Computed values

Ba2GeS4 in Ama2 by r²SCAN+rVV10 shifted to the HSE06 gap => threshold energy for direct absorption of 1 per micrometer 4.15 eV, theoretical excess of the optical onset over the energy gap 0.45 eV, threshold energy for direct absorption of 10 per micrometer 4.28 eV, α at 589 nm (direct transitions only) 0.00 per μm, ideal solar cell efficiency for a 0.5 μm thick absorber with direct absorption only 0.0 %
cobalt chromite spinel by r²SCAN+U => pressure shift rate of the highest-frequency vibrational mode 4.4 cm-1/GPa, Grüneisen parameter γ_i of the highest-wavenumber mode 1.28, lowest mode Grüneisen parameter γ_i, excluding modes below 50 cm-1 -0.31, B 199 GPa [measured: bulk modulus = 209 GPa (powder, synchrotron XRD in diamond anvil cell)]
MoSe3TeZr in P3m1, at 2 GPa by r²SCAN+rVV10 (remark: without LO-TO splitting) => highest-frequency Γ mode without LO–TO splitting 333 cm^-1
HfNb2N in P4/nmm by AM05 => D(E) averaged from about 0.2 eV below to about 0.2 eV above E_F 0.794 states/eV per atom
InSnAs (indium tin arsenide) in F-43m by r2SCAN => frequency of the lowest Γ-point optical mode (negative values denote imaginary frequencies) 39.48 cm^-1
Mg3Ta6O11 (magnesium tantalum oxide) in P-3m1 by r²SCAN+rVV10 => ρ_calc 9.45 g/cm^3, E_compound − E_competing phases 4 meV per atom, cohesive energy of the solid 7.06 eV atom⁻¹
barium nickelate in P63mc, Mg_Ni center, 1 in 6 by HSE06 => theoretical largest E_g near the Fermi energy 2.278 eV, theoretical energy of the lowest unoccupied state relative to the highest occupied state 0.470 eV, total spin moment per cell 2 μ_B, largest local magnetic moment (spin contribution) 0.250 μ_B
intermetallic PtNiAl2 in I-4m2 by SevenNet-0 (machine-learned potential) => formation energy per atom -0.78 eV atom⁻¹
L12 Co3Ta, -3% uniaxial strain along [111] by PET-OMAD-S (machine-learned potential) => cell volume per atom 11.3 A^3/atom [measured: unstrained Co3Ta (Pm-3m): volume = 12.36 Å³/atom (diffraction)]
H3ILiN in Cmc21 by r²SCAN+rVV10 => DOS effective mass m*_DOS (holes) 3.3 m₀, effective density of states in the valence band at 300 K 1.5e+20 cm⁻³, energy offset between the first and second valence bands 0.01 eV
intermetallic Ni3Zn in Cmmm by r2SCAN => μ_0M 0.37 T, spin polarisation at the Fermi level -56 %
tetragonal AgGaS2(103)/tetragonal AgInS2(103) heterojunction by HSE06 (remark: not checked against measurements) => hole barrier from AgGaS2 into AgInS2 -0.09 eV, electron barrier from AgInS2 into AgGaS2 0.73 eV